Li<sub>2</sub>O<sub>2</sub> (Cmce, no. 64) was studied in HSE06, where its calculated smallest direct band-gap energy E<sub>g</sub>,dir equals 5.82 eV and its calculated fundamental gap including spin–orbit effects equals 5.28 eV. Experimentally, Li2O2 (P63/mmc) has an optical gap of 3.0 eV (powder, 295 K, UV/Vis diffuse reflectance).

Within r2SCAN, Er2Cu2In (P4/mbm) is found to have a R(450 nm) of 48 %, a R(550 nm) of 48 %, a R(633 nm) of 57 % and a R(650 nm) of 58 %.

Within r2SCAN, Zn<sub>5</sub>Pd<sub>2</sub>Mg<sub>5</sub> (Immm, no. 71) is found to have a Pd 4d partial density of states at the Fermi level per eV per Pd atom of 0.090 and a Zn 3d partial density of states at the Fermi level per eV per Zn atom of 0.005.

Within r2SCAN shifted to the HSE06 gap, RbCr3S3 (P63/m) is found to have an ordinary index n<sub>o</sub> at 589 nm (E ⊥ c) of 2.57 and an index of refraction along c at a wavelength of 589 nm of 4.47.

Within PBEsol, GaZn<sub>2</sub>PdBa (Imm2, no. 44) (at a pressure of 2 GPa) is found to have a lowest optical-branch frequency at the BZ center (negative for an imaginary mode) of 34.65 cm⁻¹.

Al<sub>2</sub>Pt<sub>2</sub>Ir (P-3m1, no. 164) (at a pressure of 20 GPa) was studied in r2SCAN, where its volume strain ε<sub>V</sub> equals -7.792 %.

Within r2SCAN+U, Co<sub>3</sub>Mg<sub>2</sub>O<sub>8</sub> (P-1, no. 2) is found to have a Mg-site V<sub>zz</sub> of -0.86 ×10²¹ V/m², a Mg-site field-gradient asymmetry parameter of 0.18, an absolute value of the nuclear quadrupole coupling constant of magnesium of 4.12 MHz and a highest Mg NQR frequency of 1.23 MHz.

Within r2SCAN+rVV10, amorphous hafnium tantalum oxide (Ta/(Hf+Ta) = 0.45) (remark: a learned potential made the glass; this method failed its lab check; its conductivities tend to be low) is found to have a κ<sub>AF</sub>(100 K) of 0.380 W/(m K), a κ<sub>AF</sub>(150 K) of 0.517 W/(m K), a κ<sub>AF</sub>(200 K) of 0.622 W/(m K), a κ<sub>AF</sub>(250 K) of 0.700 W/(m K), a κ<sub>AF</sub>(400 K) of 0.834 W/(m K) and a κ<sub>AF</sub>(500 K) of 0.877 W/(m K).

Within r2SCAN, D03 CoFe<sub>3</sub> (300 K) is found to have a frequency ω at which the normalized cumulative κ<sub>L</sub> reaches 50% of 187 cm⁻¹ and a frequency ω at which the normalized cumulative κ<sub>L</sub> reaches 90% of 254 cm⁻¹.

ReNaO<sub>4</sub> (I4<sub>1</sub>/a, no. 88) was studied in r2SCAN, where its hull distance equals 0.0 meV/atom, its atomisation energy per atom equals 5.31 eV atom⁻¹, its density equals 5.49 g/cm³ and its formation energy with SOC equals -1.971 eV atom⁻¹. As measured, it has a density of 5.39 g/cm³ (298 K) and a formation enthalpy of -249.4 kcal/mol (298 K).

Sr4CrMoO8 (C2/m) was studied in r2SCAN+U, where its bulk elastic modulus equals 138 GPa.

Within r2SCAN+rVV10, RhOF (Pmmn, no. 59) (600 K) is found to have a κ<sub>L</sub> of 25 W/(m K), a lattice thermal conductivity κ<sub>l</sub> in the absence of isotopic disorder of 25 W/(m K), a lattice thermal conductivity of a polycrystal with 100 nm grains of 18 W/(m K), a lattice contribution to the thermal diffusivity of 7.5 mm²/s, an isochoric heat capacity Cv of 3.37 MJ/(m³ K) and an anharmonic phonon line width in % of frequency (heat-capacity-weighted average) of 1.4.

Al<sub>2</sub>Pt<sub>2</sub>FeMnTi<sub>2</sub> (P-4m2, no. 115) was studied in PBEsol+DMFT, where its highest long-lived on-site d-electron moment in the paramagnetic (PM) phase equals 1.009 μB, its maximum instantaneous local moment of a d shell equals 1.861 μB and its ratio of the quasiparticle effective mass to the band mass equals 2.453.

Within r2SCAN, CuCo<sub>2</sub>Hf<sub>4</sub> (R-3m, no. 166) is found to have a mean atomic volume of 17 Å³/atom.

Within OFR2, GaIn<sub>3</sub>PSb<sub>3</sub> (R3m, no. 160) (remark: doubtful: it includes the strain energy of another functional's geometry) is found to have a formation enthalpy of -0.2 eV atom⁻¹.

C<sub>24</sub>H<sub>16</sub>F<sub>4</sub>N<sub>2</sub>O<sub>4</sub> (P-1, no. 2) was studied in r2SCAN+rVV10, where its N-site V<sub>zz</sub> equals -7.64 ×10²¹ V/m², its N-site field-gradient asymmetry parameter equals 0.22, its absolute value of the nuclear quadrupole coupling constant of nitrogen equals 3.78 MHz and its highest N NQR frequency equals 3.04 MHz.

Ni<sub>3</sub>Ge<sub>2</sub> (Cmcm, no. 63) was studied in r2SCAN, where its Ni 3d partial density of states at the Fermi level per eV per Ni atom equals 0.40, its Ge 4s partial density of states at the Fermi level per eV per Ge atom equals 0.060 and its Ge 4p partial density of states at the Fermi level per eV per Ge atom equals 0.25.

Ag3Cu (I4/mmm) was studied in r2SCAN, where its mean atomic volume equals 16 Å³/atom.

Mo<sub>3</sub>WTe<sub>2</sub>S<sub>6</sub> (P-6m2, no. 187) (600 K) was studied in r2SCAN+rVV10, where its ω at 50% κ<sub>ph</sub> accumulation (100 nm grains) equals 108 cm⁻¹ and its ω at 90% κ<sub>ph</sub> accumulation (100 nm grains) equals 159 cm⁻¹.

InAsO<sub>4</sub> (I4<sub>1</sub>/a, no. 88) was studied in HSE06, where its calculated energy band gap equals 3.4 eV.

tetragonal TiAlN<sub>2</sub>(001) [rock salt (100)] on rhombohedral InSe(0001) was studied in r2SCAN+rVV10, where its shortest distance across the interface equals 2.75 Å and its interfacial dipole equals -3.07 eV.

Within r2SCAN, double perovskite SmSr<sub>2</sub>SbO<sub>6</sub> is found to have a bulk elastic modulus of 141 GPa.

Within r2SCAN, Sn<sub>2</sub>VNb<sub>4</sub> (R-3m, no. 166) is found to have a paramagnetic Curie–Weiss temperature of 629 K.

InLa<sub>2</sub>Sb<sub>4</sub> (P-4m2, no. 115) was studied in r2SCAN+rVV10, where its number of 5p electrons per indium atom in filled states equals 1.9, its number of 5s electrons per antimony atom in filled states equals 1.6, its occupied Sb 5s band centre relative to E<sub>F</sub> equals -9.46 eV, its number of 5p electrons per antimony atom in filled states equals 3.4 and its occupied Sb 5p band centre relative to E<sub>F</sub> equals -2.76 eV.